DFT results

With PET-OMAD-S (machine-learned potential), we obtain for ScAlN2 in R-3m an incompressibility of 226 GPa.
Calculations on PdHg₂ in P4/mmm with PET-OMAD-S (machine-learned potential) yield an incompressibility of 83 GPa.
With MACE-MPA-0 (machine-learned potential), we obtain for ordered In₀.₅Ga₀.₅Sb in P4/mmm an incompressibility of 48 GPa.
Calculations on TiCuAl₂ in P3m1 with PET-MAD-S 1.6 (machine-learned potential) yield an incompressibility of 95 GPa.
With DFT (PBEsol), we obtain for beta-HgS in F-43m an incompressibility of 60 GPa. In the lab, HgS (cinnabar, P3121) shows a bulk modulus of 19.4 GPa (diamond-anvil powder XRD).
With DFT (PBEsol), we obtain for Cu₃TaTe₄ in P4̄3m an incompressibility of 36 GPa.
Calculations on AgSn₃ in P6̄m2 with DFT (PBEsol) yield an incompressibility of 61 GPa.
With optB88-vdW, we obtain for LiScAl₆ in Fm3̄m an incompressibility of 68 GPa.
Calculations on BeSO4 in I-4 with PET-OMAD-S (machine-learned potential) yield an incompressibility of 32 GPa.
With DFT (PBEsol), we obtain for ScAg₂Al in Fm3̄m an incompressibility of 107 GPa.
With PET-OMat-S (machine-learned potential), we obtain for TiPdGe in F4̄3m an incompressibility of 135 GPa.
Calculations on ordered Sr₀.₅Ca₀.₅N in C2/m with DFT (r2SCAN) yield an incompressibility of 55 GPa.
With DFT (LDA), we obtain for ZrAg₂Zn in Fm3̄m an incompressibility of 139 GPa.
Calculations on AlRh in R3̄m with PET-OMAD-S (machine-learned potential) yield an incompressibility of 190 GPa.
With PET-OMAD-S (machine-learned potential), we obtain for epsilon-ZrH₂ in I4/mmm (under an applied pressure of 10 GPa) an incompressibility of 166 GPa. In the lab, ZrH2 (body-centred tetragonal, I4/mmm) at ambient pressure shows a bulk modulus of 119 GPa (powder, synchrotron X-ray diffraction in diamond anvil cell).
With PET-MAD-S 1.6 (machine-learned potential), we obtain for defect chalcopyrite HgAl₂S₄ an incompressibility of 43 GPa.
Calculations on rock-salt TiC in Fm-3m with DFT (PBEsol) yield an incompressibility of 267 GPa. In experiments on it, the bulk modulus is 242 GPa (cubic, polycrystal, 293 K).
Calculations on LiZn₄As₃ in R3̄m with DFT (r2SCAN) yield an incompressibility of 51 GPa.
With PET-OMAD-S (machine-learned potential), we obtain for ordered BaSe₀.₂₅S₀.₇₅ in Pm3̄m an incompressibility of 44 GPa.
With SevenNet-0+D3(BJ) (machine-learned potential), we obtain for Sb₂AsPO₈ in Pm an incompressibility of 35 GPa.
Calculations on V₂SiB₂ in P6₃/mmc with DFT (r2SCAN) yield an incompressibility of 230 GPa.
Calculations on galena (PbS) (Pmmn before relaxation) with PET-OMAD-S (machine-learned potential) yield an incompressibility of 53 GPa. Experiment gives PbS (Fm-3m) a bulk modulus of 59.3 GPa (galena).
Calculations on Pb₂Si in Fm3̄m with PET-OMAD-S (machine-learned potential) yield an incompressibility of 43 GPa.
With DFT (r2SCAN), we obtain for HfNiIr₂ in Cmcm an incompressibility of 255 GPa.
With r2SCAN+rVV10, we obtain for TaOCl₃ in P4₂/mnm an incompressibility of 27 GPa.
With DFT (r2SCAN), we obtain for ferroelectric LiTaO3 in R3c an incompressibility of 134 GPa. Measurements on it find a bulk modulus of 126.36 GPa (trigonal, 298 K, adiabatic, Hill average of single-crystal elastic constants).
With r2SCAN+rVV10, we obtain for RuPo₂ in P2₁/m an incompressibility of 49 GPa.
Calculations on NiV₂N₂ in I4/mmm (non-spin-polarized) with DFT (r2SCAN) yield an incompressibility of 273 GPa.
Calculations on MoH₂ in I4/mmm (fixed TiH₂ cell) with DFT (PBEsol) yield an incompressibility of 224 GPa.
Calculations on Au₂Bi in Fd3̄m (under an applied pressure of 2 GPa) with PET-OMAD-S (machine-learned potential) yield an incompressibility of 130 GPa.
Calculations on ZrWC in P3m1 with DFT (r2SCAN) yield an incompressibility of 232 GPa.
With DFT (PBEsol), we obtain for calcite-type MgCO₃ an incompressibility of 113 GPa. Experimentally, MgCO3 (R-3c) has a bulk modulus of 117 GPa (magnesite, single crystal, high-pressure single-crystal XRD).